First-principles data

Task: estimate the r2SCAN result for Sr6ZrO8 [Fm-3m] (at 300 K).
Answer: lattice thermal conductivity (kL) 4.8 W/m·K, isotope-pure lattice thermal conductivity (LTC) 4.8 W/m·K, lattice thermal conductivity of a polycrystal with 100 nm grains 3.0 W/m·K, phonon thermal diffusivity 2.3 mm²/s, CV 2.06 MJ/(m³ K) and anharmonic linewidth/frequency (heat-capacity-weighted, %) 2.9

Task: estimate the r2SCAN result for AuGaO2 [P6_3/mmc] (at 600 K).
Answer: lattice thermal conductivity (kL) 10 W/m·K, isotope-pure lattice thermal conductivity (LTC) 10 W/m·K, lattice thermal conductivity of a polycrystal with 100 nm grains 7.1 W/m·K, phonon thermal diffusivity 3.2 mm²/s, CV 3.23 MJ/(m³ K) and anharmonic linewidth/frequency (heat-capacity-weighted, %) 3.2

Task: estimate the r2SCAN result for zircon-type LuPO4 [I4_1/amd] (at 300 K).
Answer: lattice thermal conductivity (kL) 16 W/m·K, isotope-pure lattice thermal conductivity (LTC) 16 W/m·K, lattice thermal conductivity of a polycrystal with 100 nm grains 8.4 W/m·K, phonon thermal diffusivity 6.5 mm²/s, CV 2.39 MJ/(m³ K) and anharmonic linewidth/frequency (heat-capacity-weighted, %) 1.1
In the lab, it shows a thermal conductivity of 11.97 W/(m K) (polycrystal, 98% dense, 293 K, from thermal diffusivity and specific heat).

Task: estimate the r2SCAN result for SmZnPO [R-3m] (at 600 K).
Answer: lattice thermal conductivity (kL) 4.3 W/m·K, isotope-pure lattice thermal conductivity (LTC) 4.4 W/m·K, lattice thermal conductivity of a polycrystal with 100 nm grains 2.9 W/m·K, phonon thermal diffusivity 1.8 mm²/s, CV 2.33 MJ/(m³ K) and anharmonic linewidth/frequency (heat-capacity-weighted, %) 4.0